At the DFT-r2SCAN level, the (001) facet of barium copper oxide Ba2CuO3 [#71] shows a valence band maximum below the vacuum level of 2.00 eV.

According to DFT-r2SCAN, SrSiP2 [#122] (remark: signs depend on the cell's orientation) has a d14 coefficient of 11.6 pC/N and a d36 coefficient of 72.2 pC/N.

According to r²SCAN+rVV10, C9H15N3O [#2] has an electron effective mass m* of 3.90 mₑ.

At the DFT-r2SCAN level, the radium strontium oxide RaSrO2 [#166] shows an oxygen electric field gradient (V_zz) of -0.103 ×10²¹ V/m², an oxygen electric field gradient (EFG) asymmetry parameter of 0.00, an O quadrupolar coupling magnitude of 0.064 MHz and a frequency of the uppermost O NQR line of 0.019 MHz.

At the DFT-r2SCAN level, SrB2S4 [#66] shows a volume of 19.6 Å³ per atom. As measured, SrB2S4 (R-3) has a volume of 21.93 Å³/atom (diffraction).

According to DFT-r2SCAN, ordered Ta0.5Nb0.5B [#38] has a computed band gap with SOC of 0.00 eV.

According to DFT-HSE06, Sn2WZrSe4S4 [#2] has a computed band gap of 0.00 eV.

According to DFT-r2SCAN, SrPtSn [P-62m] has an optical reflectivity R at 450 nm of 44 %, an optical reflectivity R at 550 nm of 55 %, an optical reflectivity R at 633 nm of 52 % and an optical reflectivity R at 650 nm of 52 %.

According to DFT-r2SCAN, intermetallic HfNiPb [#216] has a computed smallest direct gap including spin–orbit coupling (SOC) of 1.01 eV.

At the DFT-r2SCAN level, the titanium molybdenum boride Ti3Mo3B4 [#38] shows a volume of 11.3 Å³ per atom.

According to r²SCAN+rVV10, C16H16I2O14Zn2 [#5] has a computed lowest direct bandgap of 3.51 eV and a computed band gap with SOC of 3.40 eV.

At the r²SCAN+rVV10 level, Na3InBr4 [P2/c] shows an average Bader charge of Na of 0.88 e, an average Bader charge of In of 0.71 e and an average Bader charge of Br of -0.83 e.

According to DFT-r2SCAN, the titanium manganese boride Ti2MnB2 [#127] has a crystallographic density D_x of 5.53 g cm⁻³, an energy above the convex hull of competing phases of -13 meV per atom, an E_coh of 5.73 eV per atom and a Fermi-level density of states of 0.26 per eV per atom.

At the PET-MAD-S 1.6 (machine-learned potential) level, intermetallic HfPtAgCu [#119] shows a wavenumber of the lowest-lying optical phonon at the Brillouin zone centre (negative if imaginary) of 108.6 cm-1.

According to r²SCAN with HSE06 band edges, the C_P defect in Mg3Si6P8 [#212] (8c site (0.35, 0.35, 0.35), most favorable growth conditions for this defect) has an energy of defect formation with the Fermi level at the gap centre of 2.31 eV.

At the r²SCAN+rVV10 with HSE06 band edges level, MoO3(100) (Pnma)/BeSe(110) (F-43m) shows a hole barrier from the film into the substrate of -2.60 eV and an electron barrier from the substrate into the film of -2.74 eV.

At the DFT-r2SCAN level, PdY6Se3S2 [#12] shows a volume of 23.2 Å³ per atom.

According to DFT-r2SCAN, the calcium hafnium tungsten oxide CaHfWO6 [#163] (remark: without LO-TO splitting) has a highest Γ-point phonon frequency of 791 cm-1.

According to r²SCAN+rVV10, the barium platinum arsenide Ba6Pt2As [#12] has a ρλ figure of merit along the worst transport axis of 81.1 ×10⁻¹⁶ Ω m² and a current spin polarisation P of 17 %.

At the r²SCAN+rVV10 level, Cmmm Nb5B6(010) on Fm-3m SrSe(100) (remark: this method failed a lab check: work of separation) shows a W_sep of 1.17 J/m^2.

According to r²SCAN+rVV10, VP5O15 [#11] has a C11 of 66.4 GPa, a C12 of 23.4 GPa, a C13 of 4.1 GPa, a C22 of 99.4 GPa, a C23 of 13.6 GPa and a C33 of 34.3 GPa.

At the DFT-r2SCAN level, the titanium platinum phosphide TiPt5P [#123] shows a size of the spin moment per titanium atom with spin-orbit interaction included of 0.24 Bohr magnetons.

According to r²SCAN+rVV10, the barium molybdenum telluride BaMo6Te8 [#148] has an abs. cross section per particle volume (small sphere in water, 400–700 nm) of 6.2 μm²/μm³ and an abs. cross section per particle volume (small sphere in water, 700–1350 nm) of 2.8 μm²/μm³.

According to r²SCAN+U, the rubidium neptunium bromide Rb2NpBr6 [#128] has a normalized first moment of the occupied Br 4p projected density of states about the VBM of -1.19 eV.